Calculated properties

We ran HSE06 on Cs4K2BiAs in P-6m2 and found that its computed least direct gap is 0.70 eV, its computed band gap with spin-orbit coupling is 0.28 eV and its computed least direct gap with spin-orbit coupling is 0.33 eV.
Experimentally, Rh2O3 (R-3c) has an optical gap of 1.22 eV (Rh2O3-I, corundum, indirect, weak transition near 830 nm, reflectance). Experimentally, Rh2O3 (III, Pbca) has a band gap of 1.2 eV. We ran GW (G0W0@r²SCAN) on α-rhodium(III) oxide and found that its computed least direct gap is 1.80 eV, its quasiparticle weight at valence top is 0.70, its quasiparticle weight at conduction bottom is 0.71, its computed band gap with spin-orbit coupling is 1.62 eV and its computed least direct gap with spin-orbit coupling is 1.79 eV.
When ScGeO2(BO3) in P21/c is calculated with r²SCAN+rVV10, the computed least direct gap is 4.53 eV.
When monoclinic Al₄Sb₂Te₂Se in Cm is calculated with HSE06, the computed least direct gap is 2.22 eV and the computed band gap with spin-orbit coupling is 2.01 eV.
When Ra2ZnMoO6 in Fm-3m is calculated with HSE06, the computed least direct gap is 3.66 eV, the computed band gap with spin-orbit coupling is 3.52 eV and the computed least direct gap with spin-orbit coupling is 3.66 eV.
We ran r²SCAN+U+rVV10 on monoclinic MnPaI₆ in C2/m and found that its computed least direct gap is 1.04 eV and its computed band gap with spin-orbit coupling is 0.87 eV.
When trigonal ferric chloride in P312 is calculated with HSE06, the computed least direct gap is 2.94 eV.
We ran HSE06 on tetragonal Sr₄Sb₂Se in I4̄2d and found that its computed least direct gap is 1.75 eV.
When monoclinic HfGeBr₆ in C2/m is calculated with HSE06, the computed least direct gap is 3.16 eV, the computed band gap with spin-orbit coupling is 3.05 eV and the computed least direct gap with spin-orbit coupling is 3.08 eV.
When monoclinic Ca₄GeN₄ in P2₁/c is calculated with HSE06, the computed least direct gap is 2.46 eV and the computed band gap with spin-orbit coupling is 2.46 eV.
We ran r²SCAN+rVV10 on monoclinic Na₂Al₂TeS₃ in C2 and found that its computed least direct gap is 3.75 eV and its computed band gap with spin-orbit coupling is 3.63 eV.
We ran r²SCAN on monoclinic Cu₃GaAl₂Se₆ in C2 and found that its computed least direct gap is 1.12 eV.
Experimentally, TbScO3 (Pnma) has an optical gap of 5.61 eV (extrapolated as a direct edge, at an unstated temperature, by spectroscopic ellipsometry, on a film). We ran HSE06 on orthorhombic terbium scandate in Pnma (structure relaxed at the r²SCAN level) (remark: 4f levels left out) and found that its computed least direct gap is 6.34 eV.
We ran HSE06 on cubic Ra₂ScNbO₆ in Fm3̄m and found that its computed least direct gap is 4.25 eV, its computed band gap with spin-orbit coupling is 4.19 eV and its computed least direct gap with spin-orbit coupling is 4.19 eV.
When monoclinic CaMnBr₄ in C2/m is calculated with HSE06, the computed least direct gap is 4.66 eV.
We ran HSE06 on NaGaAs in C2/m and found that its computed least direct gap is 0.98 eV and its computed band gap with spin-orbit coupling is 0.66 eV.
We ran HSE06 on triclinic K₂Au(HF₂)F₄ in P1̄ and found that its computed least direct gap is 4.77 eV, its computed band gap with spin-orbit coupling is 4.64 eV and its computed least direct gap with spin-orbit coupling is 4.68 eV.
We ran r²SCAN+rVV10 on triclinic GeIrF₈ in P1̄ and found that its computed least direct gap is 0.47 eV.
When Na4IrSbO6 in C2 is calculated with r²SCAN, the computed least direct gap is 1.93 eV and the computed band gap with spin-orbit coupling is 1.52 eV.
We ran HSE06 on tetragonal Ba₃Fe₂O₆ in I4/mmm and found that its computed least direct gap is 3.17 eV.
When tetragonal ordered Mg₀.₂Cd₀.₈Te in I4̄m2 is calculated with HSE06, the computed least direct gap is 1.79 eV, the density is 5.28 g/cm³ and the energy above competing phases is 2 meV/atom.
We ran HSE06 on cristobalite-like boron phosphate and found that its computed least direct gap is 9.77 eV.
When triclinic ordered Ge₀.₄₃₇₅Si₀.₅₆₂₅ in P1 is calculated with HSE06, the computed least direct gap is 1.10 eV and the computed band gap with spin-orbit coupling is 0.99 eV.
As measured, Sr2WO5 (Pna21) has a band gap of 4.0 eV (powder, UV-vis diffuse reflectance). When Sr2WO5 in Cmcm is calculated with r²SCAN, the computed least direct gap is 3.42 eV and the computed band gap with spin-orbit coupling is 3.25 eV.